We ran r2SCAN+rVV10 on Sn3As4 [P-43m] and found that its average Bader volume of Sn is 25.2 Å^3 and its average Bader volume of As is 29.3 Å^3. We ran DFT-r2SCAN on 6H-Ba3DyRu2O9 and found that its mean Bader effective charge QB of Ba is 1.61 e, its mean Bader effective charge QB of Dy is 2.15 e, its mean Bader effective charge QB of Ru is 1.94 e and its mean Bader effective charge QB of O is -1.21 e. When B2 CoGa (+1% isotropic strain within the (111) plane) is calculated with DFT-r2SCAN, the lowest optical phonon frequency at Γ (imaginary shown as negative) is 230.8 cm^-1. We ran DFT-PBEsol on Lu3TlC [Pm-3m] (constrained to the La3TlC lattice) and found that its lowest optical phonon frequency at Γ (imaginary shown as negative) is 34.35 cm^-1. When ordered Bi3In5Te0.25Se11.75 [P1] is calculated with HSEsol, the calculated smallest direct gap is 1.82 eV, the calculated band gap including spin-orbit coupling is 1.38 eV, the density is 6.26 g/cc and the energy above the lowest-energy combination of other phases is 87 meV/atom. We ran GAM on Si-site Zn (Zn_Si) in Co3Si [P63/mmc] (1 out of 6) and found that its electronic density of states near the Fermi level (within about 0.4 eV) is 1.262 states/eV per atom, its spin polarisation in the vicinity of the Fermi level is -69.35 %, its total spin moment per cell is 25.24 Bohr magnetons and its highest spin magnetic moment among all atomic sites is 1.535 Bohr magnetons. When Hf4ON [Cmmm] is calculated with DFT-r2SCAN, the electronic density of states near the Fermi level (within about 0.2 eV) is 0.369 states/eV per atom, the intraband plasma frequency ωp (isotropic average) is 3.735 eV and the mean ρ0 × λ over crystal directions is 17.73 10⁻¹⁶ Ω m². When Ag2MgGaF7 weberite is calculated with DFT-HSE06, the calculated band gap is 3.80 eV. When Ta3W2Mo [P2/m] is calculated with optB88-vdW, the electronic density of states near the Fermi level (within about 0.2 eV) is 0.713 states/eV per atom. We ran DFT-r2SCAN on AuSb [R-3m] and found that its a is 4.119 Å and its lattice parameter c is 19.20 Å. We ran DFT-r2SCAN on Y6Zn5Al [Cmmm] and found that its Y 4d orbital occupancy per atom is 2.4, its normalized first moment of the occupied Y 4d projected density of states about EF is -1.75 eV, its Zn 3d orbital occupancy per atom is 9.9, its normalized first moment of the occupied Zn 3d projected density of states about EF is -7.19 eV, its Al 3p orbital occupancy per atom is 2.7 and its normalized first moment of the occupied Al 3p projected density of states about EF is -1.80 eV. When P-3m1 Mg(OH)2(0001) on monolayer MoTe2 is calculated with r2SCAN+rVV10 (remark: an idealized interface; this method failed its lab check), the inverse interface capacitance 1/Ci (ions frozen) is 9.4 m²/F and the extra SiO₂-equivalent thickness with electronic screening only is 3.2 Å. When a neutral Ca vacancy in Ca3Bi2Te6 [R-3m] (site 6c at 0 0 0.28, Ca-rich) is calculated with r2SCAN+rVV10, the formation enthalpy is 4.81 eV. When LaWCoNiSi2 [P3m1] is calculated with DFT-PBEsol, the E_f is -0.56 eV per atom. We ran r2SCAN+rVV10 on La2Pd2Se [R-3m] and found that its intensity reflection coefficient at 450 nm is 37 %, its intensity reflection coefficient at 550 nm is 37 %, its intensity reflection coefficient at 633 nm is 40 % and its intensity reflection coefficient at 650 nm is 42 %. When Ni12AlSi3 [P4/mmm] is calculated with DFT-r2SCAN, the μ0M is 0.11 T and the spin polarisation at the Fermi level is -73 %. When ZrCrAs [P-62m] is calculated with DFT-r2SCAN, the mean atomic volume is 16.8 Å3/atom. We ran HSE06+SOC on Ge/Al0.8125Ga0.1875As on Ge(110) (remark: this method failed a lab check: barrier for electrons) and found that its CBO (second layer − the first layer) is 0.112 eV. When Ca3Ga2Sn2SiO12 [I41/acd] (T = 600 K) is calculated with DFT-r2SCAN, the intragrain lattice thermal conductivity along a for a grain size of 100 nm is 2.5 W/m·K, the intragrain lattice thermal conductivity along b for a grain size of 100 nm is 2.5 W/m·K and the lattice thermal conductivity along the c axis within a single 100 nm grain is 3.0 W/m·K. When mobile holes (h⁺) in Cu2CdSiSeS3 [Cm] is calculated with r2SCAN+SOC (remark: The undoped crystal's own electrons and holes change the coefficient by 10 μV/K or more up to 10¹⁸ per cm³ at 900 K, and the second set's often at heavier doping and lower temperature too. Those values hang on the gap, and on giving electrons and holes the same relaxation time. r2SCAN usually makes a gap too narrow. HSE06 gives these bands a gap of 2.08 eV), the peak thermoelectric power factor per relaxation time at 300 K is 29 ×10¹⁰ W/(m K² s), the peak thermoelectric power factor per relaxation time at 600 K is 64 ×10¹⁰ W/(m K² s) and the peak thermoelectric power factor per relaxation time at 900 K is 81 ×10¹⁰ W/(m K² s). We ran DFT-r2SCAN on LiTl [Pm-3m] and found that its Tl 6s orbital occupancy per atom is 1.5, its normalized first moment of the occupied Tl 6s projected density of states about EF is -6.48 eV, its Tl 6p orbital occupancy per atom is 2.2 and its normalized first moment of the occupied Tl 6p projected density of states about EF is -2.25 eV. We ran r2SCAN+SOC on mobile holes (h⁺) in K2SnO2 [P212121] and found that its peak thermoelectric power factor per relaxation time at 300 K is 5.1 ×10¹⁰ W/(m K² s), its peak thermoelectric power factor per relaxation time at 600 K is 10 ×10¹⁰ W/(m K² s) and its peak thermoelectric power factor per relaxation time at 900 K is 13 ×10¹⁰ W/(m K² s). When NbWReS6 [P21/m] is calculated with DFT-r2SCAN, the incompressibility is 42 GPa. When AgVO3 [R-3] is calculated with DFT-r2SCAN (remark: without LO-TO splitting), the highest phonon wavenumber at q = 0 (without LO–TO splitting) is 798 cm^-1. In the lab, AgVO3 (C2/c) shows a highest zone-centre phonon of 930 cm⁻¹ (powder, ATR-FTIR).